First-principles data

zinc blende Si0.5Ge0.5, defect pair of a phosphorus substitutional on silicon and a phosphorus substitutional on germanium, ordered alloy phase / HSE (remark: P_Ge–P_Si can rearrange into a lower defect) / net spin moment (charge +1) 1 μB / net spin moment (charge 0) 0 μB
AlCuSe3Sr (No. 11) / r²SCAN / shear modulus 31.4 GPa / Young's modulus 79.2 GPa / Poisson ratio 0.26 / density 5.16 g/cm³ / hydrostatic bulk modulus 53.6 GPa / universal anisotropy index 0.48
IrMn3Nb2 (No. 194), Ir-193 Moessbauer spectrometry / r²SCAN / isomer shift against Ir metal (Ir) 1.78 mm/s
α-Bi2Se3 / r²SCAN + SOC (remark: The undoped crystal's own electrons and holes change the coefficient by 10 μV/K or more up to 10¹⁸ per cm³ at 300 K, up to 10¹⁹ at 600 K and up to 10²⁰ at 900 K, and the second set's often at heavier doping and lower temperature too. Those values, of which some even have their sign reversed, hang on the gap, and on giving electrons and holes the same relaxation time. r2SCAN usually makes a gap too narrow. HSE06 gives these bands a gap of 0.09 eV) / undoped conductivity over relaxation time (300 K) 0.18 ×10¹⁸ per Ω m s / undoped conductivity over relaxation time (600 K) 0.99 ×10¹⁸ per Ω m s / undoped conductivity over relaxation time (900 K) 2.7 ×10¹⁸ per Ω m s
Ac4O2S3F2 (P-3m1), at 600 K / r²SCAN / lattice thermal conductivity 2.1 W/(m K) / isotopically pure lattice thermal conductivity 2.1 W/(m K) / lattice thermal conductivity in 100 nm grains 1.7 W/(m K) / lattice thermal diffusivity 1.2 mm²/s / isochoric heat capacity 1.85 MJ/(m³ K) / heat capacity weighted anharmonic linewidth percent of frequency 4.5
MnNbF6 (Fm-3m) / r²SCAN+U (remark: has imaginary modes) / most imaginary phonon frequency -80 cm-1 / highest phonon frequency 661 cm-1 / highest longitudinal phonon frequency at gamma 660 cm-1
AlCu2Nb3 (No. 123) / HSE (remark: doubtful: it includes the strain energy of another functional's geometry) / formation energy -0.04 eV per atom
BaCl8Ga2U (No. 47) / r²SCAN+rVV10 / nearest neighbours (U–Cl) 2.70 Å / nearest neighbours (Ga–Cl) 2.88 Å / nearest neighbours (Ba–Cl) 3.08 Å
Cd2O8Sn3 (No. 12) / GGA-PBEsol / bulk modulus 111 GPa
Ag2RhSr8 (No. 12) / r²SCAN+rVV10 / site moments (Rh) 0.04 μB
C-type Dy2O3, structure from r2SCAN relaxation / B3LYP (remark: 4f levels left out) / calculated band gap 5.90 eV; vs experiment: band gap = 4.9 eV
Pnma PtSi(101) on P-4m2 InGaP2(112) [zincblende (110)] / r²SCAN+rVV10 with HSE06 band edges (remark: this method failed a lab check: a barrier's change between two metals on one substrate) / electron barrier 0.96 eV / hole barrier 0.82 eV
ScYZn(0 1 0) slab (No. 62) / r²SCAN (remark: on (010), with the saddle 0.59 eV below the gas) / barrier to splitting gaseous NH3 in r2SCAN 0.00 eV
Cu3RhTi8 (No. 123) / r²SCAN / resistivity times mean free path along worst axis 68.4 ×10⁻¹⁶ Ω m²
Zr4AuIn3 (P4/mmm) / r²SCAN / bulk modulus 108 GPa
AuInLa(0001) slab (No. 189), terminated by Au2In3 over La3Au / r²SCAN / work function 4.34 eV
cubic TiC(100) covered by cubic YMg(110), coincidence cell 2 / r²SCAN+rVV10 / work of separation 2.55 J/m² / shortest distance across 2.23 Å / contact potential -0.920 eV
2H delafossite AgAlO2, under uniaxial strain of +0.75% in the [1-100] direction / r²SCAN (remark: without LO-TO splitting) / highest zone-center phonon 804 cm⁻¹; vs experiment: unstrained AgAlO2 (3-layer polytype, R-3m): highest zone-centre phonon = 711 cm⁻¹ (powder, Raman)
SrGa2Bi (P4/mmm) / HSE / formation energy -0.32 eV per atom
Li2N6Ti3V (No. 12), double counting: following, kelvin: 600 / PBEsol+DMFT at 600 K / magnetic ions' share of the states at the poorer edge of the gap by DMFT, taken as 0 if there is no gap or a wide band sets it 0.00 %
Ce3Li3PuS8 (No. 166) / HSE / calculated band gap 1.47 eV
hexagonal perovskite Ba5O15Ta4(0001) slab, against: ZnO / HSE06, as a correction to r²SCAN+rVV10 / surface ionisation energy by HSE06 5.85 eV / surface electron affinity by HSE06 1.33 eV
VW3Mo2 (Cmmm) / r²SCAN / states at the Fermi level 0.45 per eV per atom
pyrochlore La2Zr2O7(110) covered by orthorhombic YAlO3(100), coincidence cell 2 / r²SCAN+rVV10 / work of separation 1.25 J/m² / shortest distance across 1.94 Å / interface dipole 0.499 eV
Ba3Ga2Sb4 (No. 12) / HSE / calculated band gap with spin-orbit coupling 0.00 eV
S2TaTe2W (No. 156) / rev-vdW-DF2 / density of states within about 0.2 eV of the Fermi level 0.564 states/eV per atom
Co3MnN4 (I-42m) / r²SCAN / reflectance (450 nm) 56 % / reflectance (550 nm) 56 % / reflectance (633 nm) 57 % / reflectance (650 nm) 58 %
TiIr3 on GaN(0001) / r²SCAN with HSE06 band edges (remark: this method failed its lab check) / electron barrier 1.08 eV / hole barrier 2.07 eV
Cmcm ScSi(001) on Pnma TiSi(001), fit 4 / r²SCAN+rVV10 / work of separation 2.06 J/m² / shortest distance across 2.29 Å / contact potential -0.397 eV
AsKMo2O12V2 (No. 1) / HSE / calculated least direct gap 2.75 eV / calculated band gap with spin-orbit coupling 2.72 eV
RuTa4W3 (No. 47) / r²SCAN / elastic constant (C11) 448 GPa / elastic constant (C12) 176 GPa / elastic constant (C13) 171 GPa / elastic constant (C22) 409 GPa / elastic constant (C23) 205 GPa / elastic constant (C33) 419 GPa
As2FGd5O10 (No. 1) / r²SCAN / electron density of states mass 6.1 m_e / effective density of conduction states at 300 K 3.8e+20 per cm³ / distance to the next conduction band of its spin 0.07 eV / hole mass 8.2 m_e / hole density of states mass 6.6 m_e / effective density of valence states at 300 K 4.3e+20 per cm³